Calculated properties

1. cubic strontium fluoride: RPBE atomic volume 18 Å^3/atom; vs expt.: volume 15.54 Å³/atom (diffraction)
2. Ir$_{3}$RhSr$_{2}$ in #166: r²SCAN atomic volume 19 Å^3/atom
3. Co7Zn in Im-3m: r²SCAN atomic volume 11 Å^3/atom
4. PtZrSi in #62: PET-OMat-S+D3(BJ) (machine-learned potential) atomic volume 16 Å^3/atom; vs expt.: volume 16.17 Å³/atom (295 K, diffraction)
5. TaRu2B2 in P31: r²SCAN atomic volume 11 Å^3/atom
6. AgW$_{3}$ in #65: WC atomic volume 16 Å^3/atom
7. Bi$_{6}$NiBr in #12: r2SCAN+rVV10 atomic volume 32 Å^3/atom
8. Nb$_{2}$PTe$_{2}$ in #166: r2SCAN+rVV10 atomic volume 23 Å^3/atom
9. YSi2 in P6/mmm: GGA-PBE atomic volume 19 Å^3/atom; vs expt.: volume 17.71 Å³/atom (diffraction)
10. CdNa$_{2}$K$_{2}$P$_{2}$ in #166: r2SCAN+rVV10 atomic volume 31 Å^3/atom
11. Ag2O in I41/amd: GGA-PBE atomic volume 16 Å^3/atom; vs expt.: Ag2O (Pn-3m): volume 17.98 Å³/atom (diffraction)
12. SiB$_{4}$CO$_{6}$ in #216: r²SCAN atomic volume 7 Å^3/atom